First-principles data

With r²SCAN, we obtain for CoAsTe [P21/c] a volume of 18.4 Å³ per atom.
Calculations on trigonal FeZrI<sub>6</sub> [P-31m] with r2SCAN+U+rVV10 yield a volume of 37.4 Å³ per atom.
With r2SCAN+rVV10, we obtain for orthorhombic BaAl<sub>2</sub>Se<sub>4</sub> [Cccm] a volume of 28.6 Å³ per atom.
Calculations on Mg3Mn2O5 [R-3m] with r2SCAN+U yield a volume of 10.0 Å³ per atom.
With r2SCAN+D3(BJ)-ATM, we obtain for orthorhombic BaSbO<sub>2</sub>Cl [Cmcm] a volume of 20.7 Å³ per atom. When BaSbO2Cl (Cmcm) is measured, the volume is 20.63 Å³/atom (diffraction).
Calculations on monoclinic Sn<sub>2</sub>CdHgSe<sub>4</sub> [P2/m] with GGA-PBEsol yield a volume of 24.8 Å³ per atom.
Calculations on tetragonal SrCaNb<sub>2</sub>O<sub>6</sub> [I-42m] with MACE-MPA-0 (machine-learned potential) yield a volume of 13.1 Å³ per atom.
Calculations on monoclinic PdAu<sub>2</sub>Bi<sub>4</sub> [C2/m] with r2SCAN+rVV10 yield a volume of 25.7 Å³ per atom.
With r²SCAN, we obtain for monoclinic LaBiO<sub>4</sub> [P2<sub>1</sub>/c] a volume of 14.9 Å³ per atom.
With r2SCAN+rVV10, we obtain for triclinic InWO<sub>3</sub> [P-1] a volume of 13.4 Å³ per atom.
Calculations on IrAlO4 [Cmmm] with rSCAN yield a volume of 9.8 Å³ per atom.
Calculations on orthorhombic PbZnSe<sub>2</sub> [Pmc2<sub>1</sub>] with MACE-MPA-0 (machine-learned potential) yield a volume of 31.0 Å³ per atom.
With GFN1-xTB (tight binding), we obtain for rhombohedral Bi<sub>4</sub>Se<sub>2</sub>S [R-3m] (at 3 GPa) a volume of 25.7 Å³ per atom.
With GGA-PBEsol, we obtain for trigonal GaAl<sub>2</sub>Sb<sub>3</sub> [P3m1] a volume of 29.1 Å³ per atom.
Calculations on orthorhombic NaK<sub>2</sub>TlBr<sub>4</sub> [Cmmm] with r²SCAN yield a volume of 33.8 Å³ per atom.
With r²SCAN, we obtain for hexagonal Be<sub>5</sub>Sc [P6/mmm] a volume of 10.4 Å³ per atom.